{"formula": "rhombohedral HfScN2", "sg": "R-3m", "xc": "DFT (r2SCAN)", "3d-projected local density of states at the Fermi level per eV per scandium atom": 0.33, "5d-projected local density of states at the Fermi level per eV per hafnium atom": 0.38, "2p-projected local density of states at the Fermi level per eV per nitrogen atom": 0.076}
{"formula": "zinc blende BP", "case": "ε_[110] = +2%, uniaxial", "xc": "r2SCAN+D3(BJ)-ATM", "strain energy per atom [meV atom⁻¹]": 5.627, "uniaxial normal stress (compression negative) [GPa]": 7.668}
{"formula": "orthorhombic ScMnBa2Te5", "sg": "Cmc21", "xc": "r2SCAN+rVV10", "volume magnetization μ_0M [T]": 0.15, "spin polarisation at the Fermi level [%]": 100}
{"formula": "trigonal Zn5I2O12", "sg": "P312", "xc": "DFT (r2SCAN)", "cell volume per atom [Å³ per atom]": 10.7}
{"formula": "monoclinic MgCdAsO4F", "sg": "C2/c", "xc": "DFT (r2SCAN)", "principal component of the electric field gradient at the magnesium site [×10²¹ V/m²]": 0.96, "η_Q(Mg)": 0.86, "Mg quadrupolar coupling constant C_Q (absolute value) [MHz]": 4.62, "Mg NQR frequency ν_NQR (highest line) [MHz]": 1.25, "principal component of the electric field gradient at the cadmium site [×10²¹ V/m²]": 13.4, "η_Q(Cd)": 0.09}
{"formula": "hexagonal Al3AgSc3Si2", "sg": "P-62m", "case": "(11-20) slab, Sc-terminated, with AgSi2 beneath", "xc": "DFT (r2SCAN)", "electron work function [eV]": 3.71}
{"formula": "monoclinic InSc2Na3Se6", "sg": "C2/m", "xc": "DFT (r2SCAN)", "hull distance [meV atom⁻¹]": 16, "E_coh per atom [eV/atom]": 3.95, "mass per unit volume [g cm⁻³]": 4.42}
{"formula": "cubic RhKRb2F6", "sg": "Fm-3m", "case": "(110) slab, 9.4 Å thick film", "xc": "HISS", "surface electron affinity χ [eV]": 1.67}
{"formula": "4H-ZnS", "xc": "DFT (r2SCAN)", "hull distance [meV atom⁻¹]": 0.0, "E_coh per atom [eV/atom]": 3.19, "mass per unit volume [g cm⁻³]": 4.13, "experiment": "ZnS (phase not stated): cohesive energy 3.18 eV per atom (bulk 3D crystal); ZnS (α, hexagonal, P63mc): density 3.98 g/cm³"}
{"formula": "rhombohedral NpLi8O6", "sg": "R-3", "xc": "hybrid DFT (HSE06)", "calculated E_g [eV]": 3.73}
{"formula": "rhombohedral Al3Sc2BN6", "sg": "R3", "case": "(0001) biaxial strain, ε_∥ = +3%, ε_⊥ = 0", "xc": "SOGGA", "remark": "doubtful", "orientationally averaged effective hole mass (harmonic average) [m_0]": 2.015}
{"formula": "C15 Ir2Y", "xc": "BLYP", "formation energy [eV/atom]": -0.92, "experiment": "formation enthalpy -178 kJ/mol (by direct-synthesis calorimetry)"}
{"formula": "tetragonal Ga2MgTe4", "sg": "I-4", "case": "evaluated at temperature T = 600 K", "xc": "r2SCAN+rVV10", "ω at 50% κ_ph accumulation (100 nm grains) [cm^-1]": 36, "ω at 90% κ_ph accumulation (100 nm grains) [cm^-1]": 74}
{"formula": "orthorhombic AgRb2Br3", "sg": "Pnma", "xc": "hybrid DFT (HSE06)", "calculated E_g [eV]": 4.01}
{"formula": "tetragonal Co4WMoAl6", "sg": "I4/mmm", "xc": "hybrid DFT (HSE06)", "remark": "doubtful", "formation energy [eV/atom]": -0.34}
{"formula": "cubic Mn2Sc", "sg": "Fd-3m", "xc": "PBEsol+DMFT", "long-time d-shell moment in the paramagnet (maximum over sites) [Bohr magnetons]": 0.657, "largest instantaneous d-shell magnetic moment [Bohr magnetons]": 2.164, "quasiparticle mass renormalization": 1.708}
{"formula": "cubic Y2O3", "sg": "Ia-3", "case": "Hf-on-Y substitution adjacent to a Ge-on-Y substitution", "xc": "hybrid DFT (HSE06)", "binding energy for Fermi level at the host's own trapped hole's level (positive = bound) [eV]": -0.08, "binding energy for Fermi level in the middle of the gap (positive = bound) [eV]": -0.08, "binding energy for neutral defects (positive = bound) [eV]": 2.71}
{"formula": "tetragonal Ir2RaAs2", "sg": "I4/mmm", "xc": "DFT (r2SCAN)", "shortest Ir–As distance [Å]": 2.46, "shortest Ra–As distance [Å]": 3.49}
{"formula": "orthorhombic CaSr2O3", "sg": "Fddd", "xc": "DFT (r2SCAN)", "static relative permittivity": 17.1}
{"formula": "rhombohedral TiAg2Cl6", "sg": "R-3", "case": "keeping the Ag2ZrCl6 lattice", "xc": "r2SCAN+D3(BJ)", "bulk modulus [GPa]": 14}
{"formula": "orthorhombic Al3Mn3V2", "sg": "Immm", "xc": "DFT (r2SCAN)", "formation energy [eV/atom]": -0.32}
{"formula": "glassy Hf-Mg-Lu-O (cation ratio Hf:Mg:Lu = 70:24:6)", "xc": "r2SCAN+rVV10", "remark": "a learned potential made the glass", "mass density ρ_m [g cm⁻³]": 8.488, "elastic modulus [GPa]": 143.334, "average number of nearest neighbors per cation": 6.113, "mean bond length [Å]": 2.105, "formation energy per atom [eV/atom]": -3.582}
{"formula": "orthorhombic MgNdCsTe3", "sg": "Cmcm", "case": "(010) slab", "xc": "r2SCAN+rVV10", "remark": "4f levels left out", "surface semi-local DFT ionization potential (IP) [eV]": 3.34, "surface semi-local DFT electron affinity (EA) [eV]": 1.50}
{"formula": "rhombohedral InScN2", "sg": "R3m", "xc": "optB88-vdW", "cell volume per atom [Å³ per atom]": 15.2}